Calculated properties

compound & space group & case & functional & remark & result & measured \\
\hline
InGaAsSb & P3m1 & - & DFT-PBE & - & density 5.305 g/cc; mean NN distance 2.595 Å; cell parameter a 4.373 Å; c-axis lattice parameter 7.206 Å; ⟨d$_{NN}$⟩ (Ga site, 4-fold coordination) 2.641 Å & - \\
TlICl$_{4}$ & Cccm & - & DFT-r2SCAN & - & density 3.30 g/cc; cohesive energy per atom 2.05 eV atom⁻¹ & - \\
Mo$_{3}$Ag & Cmmm & - & DFT-r2SCAN & - & bulk modulus K 210 GPa & - \\
YSiBr & P-3m1 & - & DFT-PBE & - & density 3.98 g/cc; decomposition energy ΔE$_{d}$ (compound minus competing phases) 24 meV per atom; cohesive energy per atom 4.62 eV atom⁻¹; electronic DOS g(E$_{F}$) 0.24 per eV per atom & - \\
half-Heusler ZrCoSb & - & - & revTPSS & - & cell volume per atom 18.3 Å3/atom & - \\
α-ThSi2-type lanthanum disilicide & - & - & PET-MAD, quasi-harmonic to first order (on a structure that the potential relaxed and DFT didn't) & - & direction-averaged linear CTE at room temperature (MLIP) 16.0 ×10⁻⁶ K⁻¹; average Grüneisen parameter at room temperature from a machine-learning potential 1.84; linear thermal expansion coefficient along the a axis at room temperature from a machine-learning potential 12.0 ×10⁻⁶ K⁻¹; linear thermal expansion coefficient along the b axis at room temperature from a machine-learned potential 12.0 ×10⁻⁶ K⁻¹; thermal expansion coefficient along the c axis at room temperature from a machine-learned potential 23.9 ×10⁻⁶ K⁻¹ & linear thermal expansion coefficient = 7.8 10⁻⁶/K (293 to 843 K) \\
Sr$_{2}$Sb$_{2}$O$_{2}$Se$_{3}$ & C2/c & - & DD-r2SCANH with spin-orbit coupling & - & calculated band-gap energy 2.32 eV & Sr2Sb2O2Se3 (P21/c): optical gap = 1.72 eV (at an unstated temperature, by diffuse reflectance, on a powder) \\
NiAuIn$_{2}$ & P$\bar{3}$m1 & - & DFT-r2SCAN & - & cell volume per atom 19.7 Å3/atom & - \\
YLuO3 & P3m1 & +3% biaxial strain in the (0001) plane, other dimensions held & DFT-PBE & - & static relative permittivity 32.9 & - \\
Fe$_{2}$SeS & P$\bar{6}$m2 & - & DFT-r2SCAN & - & density 5.58 g/cc; cohesive energy per atom 4.05 eV atom⁻¹; electronic DOS g(E$_{F}$) 0.207 per eV per atom & - \\
Mn$_{5}$AlTe$_{8}$ & P3m1 & - & r2SCAN+rVV10 & - & density 5.87 g/cc; decomposition energy ΔE$_{d}$ (compound minus competing phases) 31 meV per atom; cohesive energy per atom 3.41 eV atom⁻¹ & - \\
Mo$_{2}$RuCu & P4mm & - & SCAN & - & density of states within about 0.2 eV of the Fermi energy 0.894 states/eV per atom; average electron speed at the Fermi level 2.767 10⁵ m/s & - \\
KMn$_{2}$PSe & I4mm & double counting: following, kelvin: 600 & PBEsol+DMFT at 600 K & - & DMFT magnetic-ion character of the band-edge states (lesser of the two edge values, 0 if there is no gap or a broad band defines it) 47 % & - \\
Th2(CN2)N2 & C2/m & - & r2SCAN+rVV10 & - & density 6.54 g/cc; cohesive energy per atom 7.06 eV atom⁻¹ & - \\
CsLaCl$_{3}$ & Pm$\bar{3}$m & - & DFT-r2SCAN & - & density 3.49 g/cc; decomposition energy ΔE$_{d}$ (compound minus competing phases) 155 meV per atom; cohesive energy per atom 3.98 eV atom⁻¹; electronic DOS g(E$_{F}$) 0.63 per eV per atom & - \\
crystal of GaAs with germanium doping of 10^17.85 per cm³, thermally annealed at 350 °C following 1000 °C growth at anion share 0 under hydrogen at 10^−3.5 bar & - & - & r2SCAN & in holes, at the solubility limit & log10 of the doping limit per cubic centimeter 20.43 & - \\
Y$_{2}$Po$_{2}$Te & R$\bar{3}$m & - & HSE06+D3 & - & formation energy per atom -1.42 eV atom⁻¹ & - \\
KCu$_{2}$NbS$_{4}$ & Ama2 & - & r2SCAN+rVV10 & - & density 3.53 g/cc; decomposition energy ΔE$_{d}$ (compound minus competing phases) -10 meV per atom; cohesive energy per atom 4.51 eV atom⁻¹ & - \\
Ga$_{2}$AlP$_{2}$As & P3m1 & substitutional C impurity at the As site, 1 in every 4 substituted & DFT-r2SCAN & doubtful & total spin magnetic moment of the cell 0.221 Bohr magnetons; largest on-site spin moment 0.023 Bohr magnetons & - \\
strained hBN (ε = (+2%, +2%)) containing the substitutional defects C_B at (0,0) and C_N at (-1,-2) & - & - & ΔSCF with r2SCAN & - & excitation energy of the triplet state 1.67 eV & - \\
cobalt(III) oxyfluoride & P2$_{1}$2$_{1}$2$_{1}$ & - & r2SCAN+U & - & cell volume per atom 9.8 Å3/atom & - \\
LiBaBi & P6$_{3}$/mmc & - & the RPA on formation and cohesion (on PBEsol's orbitals) & - & formation energy from exact exchange plus RPA correlation (EXX+RPA) -1.00 eV atom⁻¹; E$_{coh}$ (RPA) 2.92 eV atom⁻¹ & - \\
NaBe$_{4}$SbO$_{7}$ & P6$_{3}$mc & - & a learned potential, on a structure that the potential relaxed and DFT didn't & - & MLIP-relaxed volume (no DFT relaxation) 8.60 Å3/atom; MLFF formation energy E$_{form}$ of the MLFF-optimised structure without DFT re-optimisation -2.680 eV atom⁻¹; energy relative to competing phases from a machine-learning potential, on a geometry optimized with the potential but not with DFT -22 meV per atom & volume = 8.89 Å³/atom (diffraction) \\
molybdenum monophosphide & P3m1 & neutral Mo vacancy, (0001)-oriented, in-plane biaxial strain of +1.2%, supercell size 36 atoms & DFT-PBEsol & - & density of states within about 0.4 eV of the Fermi energy 0.418 states/eV per atom & - \\
Y$_{2}$ZnH$_{2}$ & I4/mmm & - & DFT-PBEsol & - & cell volume per atom 15.6 Å3/atom & - \\
KBa$_{2}$BiO & Cmcm & - & DFT-r2SCAN & - & position of the strongest Raman peak above 50 cm⁻¹ 170 cm^-1; dS/dΩ of the strongest Raman line with ω > 50 cm⁻¹ 482.4 10⁻⁹ per cm and steradian; total Raman efficiency S$_{tot}$ for shifts above 50 cm⁻¹ without LO lines 1123.4 10⁻⁹ per cm and steradian; area of the most intense Raman band as a percentage of the total spectral area 43 %; ω$_{max}$(Γ) without LO-TO splitting 376 cm^-1 & - \\
AlCu & P4/mmm & - & DFT-PBEsol & - & bulk modulus K 123 GPa & - \\
indium(III) arsenide & I$\bar{4}$m2 & - & DFT-PBE & - & density 6.73 g/cc; cohesive energy per atom 2.61 eV atom⁻¹; electronic DOS g(E$_{F}$) 0.42 per eV per atom & InAs (cubic, F-43m): density = 5.667 g/cm³ (300 K); InAs (zincblende, F-43m): cohesive energy = 600 kJ/mol (heat of atomization at 298 K, from thermochemical data) \\
LiCr(CN$_{2}$)$_{2}$ & Pnnm & - & DFT-PBE & - & density 2.79 g/cc; decomposition energy ΔE$_{d}$ (compound minus competing phases) 60 meV per atom; cohesive energy per atom 5.60 eV atom⁻¹ & - \\
U$_{2}$BC$_{2}$ & Cmcm & - & DFT-r2SCAN & - & maximum local magnetic moment 1.40 Bohr magnetons; volume magnetization μ$_{0M}$ 0.00 T; abs(P(E$_{F}$)) 0.0 % & - \\
TiSiC$_{2}$ & P3m1 & - & PET-MAD-S 1.6 (machine-learned potential) & without LO-TO splitting & highest phonon wavenumber at q = 0 (without LO–TO splitting) 787 cm^-1 & - \\
NaV2HSe2 & C2/m & - & r2SCAN+rVV10 & - & density 4.46 g/cc; decomposition energy ΔE$_{d}$ (compound minus competing phases) 22 meV per atom; cohesive energy per atom 4.02 eV atom⁻¹ & - \\